DFT results

According to r2SCAN with HSE06 band edges, an As monovacancy (V_As) in ordered BeSiAs1.5P0.5 (space group C2) (Wyckoff position 4c at (0.25, 0.26, 0.77), growth conditions giving the defect its lowest formation energy) has a ΔE_f(q = +1) with the Fermi energy at the VBM of 1.89 eV, a ΔE_f(q = 0) with the Fermi energy at the VBM of 2.67 eV and a ΔE_f(q = -1) with the Fermi energy at the VBM of 4.05 eV. At the DFT-r2SCAN level, H at an interstitial site (H_i) in AlBN2 (space group Pna21) shows a binding energy of a single interstitial H atom of -2.83 eV, a lattice volume expansion due to a single hydrogen interstitial of 5.8 Å³ and a net spin moment change of the simulation cell after inserting one hydrogen atom of 1 μB. According to DFT-r2SCAN, IrSn (space group R-3m) has a mean atomic volume of 17.9 Å³ per atom. In experiments on IrSn (P63/mmc), the volume is 19.05 Å³/atom (diffraction). At the DFT-HSE06 level, tilasite (AsCaFMgO4) shows a calculated E_g^dir of 6.32 eV and a calculated E_g^SOC of 6.32 eV. According to DFT-r2SCAN, CuMg8Pt2 (space group Immm) has a number of 5d electrons per platinum atom in filled states of 9.5, an E_F-referenced center of mass of the occupied Pt 5d partial DOS of -3.43 eV, a number of 3d electrons per copper atom in filled states of 9.9 and an E_F-referenced center of mass of the occupied Cu 3d partial DOS of -3.02 eV. According to DFT-r2SCAN, IrMoNb14 (space group P4/mmm) has a spectral extent of optical hyperbolicity of 0.00 eV and an average interband ε₂ between 800 and 2500 nm of 38. According to DFT-r2SCAN, O5SSrTa2 (space group Cm) (remark: doubtful) has an effective mass of electrons of 1.99 m0. At the r2SCAN+rVV10 level, orthorhombic IrGe (101)/rock-salt LiI (111) shows a closest atomic contact across the interface of 2.66 Å and an interface dipole of 1.41 eV. According to DFT-r2SCAN, BaIn2Rh (space group Cmcm) has a root-mean-square displacement of indium atoms along a at 298 K of 0.096 Å, an rms displacement u_rms of In along [010] at T = 298 K of 0.119 Å and an In c-axis RMS displacement at 298 K of 0.098 Å. According to r2SCAN+U, Co3Cu3O12Te2 (space group R-3) has a largest local moment of 2.59 μB, a magnetization of 0.00 T and a min(E_non-FM) − E_FM of -8 meV per magnetic atom. At the DFT-HSE06 level, pyrochlore cadmium pyrotantalate shows an ion-clamped dielectric constant of 4.73, an optical index n of 2.17, a birefringence of 0.000, a below-gap reflectance of 0.137 and an electronic polarizability volume of 18.5 Å³ per formula unit. At the r2SCAN+rVV10 level, FrKSe5 (space group Cm) shows a distance between nearest selenium atoms of 2.37 Å, a K–Se nearest-neighbor distance of 3.37 Å and a Fr–Se nearest-neighbor distance of 3.56 Å. At the r2SCAN with spin–orbit coupling level, Fe2Pd3Cu3 (space group Immm) shows a μ₀M_spin of 0.73 T. At the DFT-r2SCAN level, CeScSi-type GdGeTi shows a calculated band gap of 0.00 eV. According to DFT-r2SCAN, AlBLa2Pd6 (space group R-3m) has a V_zz at the B nucleus of -0.14 ×10²¹ V/m², an asymmetry parameter of the electric field gradient at B of 0.00, a B quadrupolar coupling magnitude of 0.138 MHz and a highest nuclear quadrupole resonance frequency of boron of 0.069 MHz. According to r2SCAN+rVV10, LaTiPd2Zn (space group I-4m2) has a mean atomic volume of 19.5 Å³ per atom. According to DFT-HSE06, the (11-1) Rb2C6O4Br2·2H2O surface (space group P21/c) (terminated by Br (out of BrH), with half a layer of Rb2O2, H (out of BrH) and OH beneath, from the bulk band edges) has a VBM depth below vacuum of 5.43 eV. According to r2SCAN+rVV10, cadmium diarsenide (space group I4122) has a mean atomic volume of 24.9 Å³ per atom. At the HSE06+D3 level, dolomite-type B2MgO6Sn shows a mean atomic volume of 9.4 Å³ per atom. As measured, it has a volume of 9.55 Å³/atom (diffraction). According to DFT-r2SCAN, Y2MnB10 (space group Pbam) has a stiffness matrix element C44 of 72.0 GPa, a stiffness matrix element C55 of 71.8 GPa and a stiffness matrix element C66 of 198 GPa. At the r2SCAN+rVV10 level, amorphous SiC (atomic ratio Si:C = 42:58, ρ = 2.608 g/cm³) (remark: a learned potential made the glass) shows a harmonic vibrational heat capacity per unit mass at 100 K of 0.163 kJ/(kg K), a harmonic vibrational heat capacity per unit mass at 150 K of 0.337 kJ/(kg K), a harmonic vibrational heat capacity per unit mass at 200 K of 0.504 kJ/(kg K), a harmonic vibrational heat capacity per unit mass at 250 K of 0.649 kJ/(kg K), a harmonic vibrational heat capacity per unit mass at 300 K of 0.768 kJ/(kg K) and a harmonic vibrational heat capacity per unit mass at 400 K of 0.940 kJ/(kg K). At the r2SCAN+U level, O4TiV (space group Pmn21) shows a net magnetic moment μ of 0.17 Bohr magnetons per atom. At the PET-OMat-S (machine-learned potential) level, Ge5La (space group Immm) (ε_biax = +0.75% in the (100) plane) shows a lowest q = 0 optical phonon frequency ν_opt (minus sign if imaginary) of 56.99 cm^-1. At the DFT-r2SCAN level, ZrPdGa5 (space group P4/mmm) shows a σ_abs/V for a small spherical nanoparticle in water at λ = 400–700 nm of 13 μm²/μm³ and a σ_abs/V for a small spherical nanoparticle in water at λ = 700–1350 nm of 4.3 μm²/μm³. At the DFT-PBEsol level, digallium pentatelluride (space group I4/m) (+1% [100] uniaxial strain) shows a calculated minimum direct energy gap of 0.755 eV. Experiment gives Ga2Te5 (I4/m) a smallest direct gap of 1.36 eV (film, optical absorption corrected for scattering). According to DFT-r2SCAN, ordered Ba0.5Sr0.5Te (space group P4/mmm) has a calculated band gap of 2.05 eV. At the DFT-r2SCAN level, B5K2NaO10Zn (space group C2/c) shows a Bader partial charge averaged over K sites of 0.88 e, a Bader partial charge averaged over Na sites of 0.90 e, a Bader partial charge averaged over Zn sites of 1.35 e, a Bader partial charge averaged over B sites of 2.41 e and a Bader partial charge averaged over O sites of -1.61 e. According to r2SCAN+U, Cu6MgOF11 (space group P1) has a calculated band gap of 0.60 eV. According to r2SCAN+rVV10, WO2Br2 (space group Cc) has a χ (monolayer) of 5.71 eV, a monolayer thickness excluding van der Waals radii of 4.87 Å, a layer strain upon isolation from the bulk of 0.0 %, an interlayer d-spacing of the bulk of 7.59 Å and a closest atomic contact between neighboring layers of 3.80 Å. According to r2SCAN+rVV10, Sr3PbSe2S2 (space group P4/mmm) has a ΔE_f of -1.99 eV per atom. According to DFT-PBEsol, cadmium cyanamide (space group I-42d) (in the ZnCN2 lattice) has an avg. NN distance r_NN of 1.442 Å and an average of the 4 shortest interatomic distances from the Cd site of 2.152 Å. At the DFT-r2SCAN level, the (111) O5Ti2Y surface (space group Pmmn) (O-terminated, with O, O and TiO beneath) shows a work function Φ of 2.96 eV.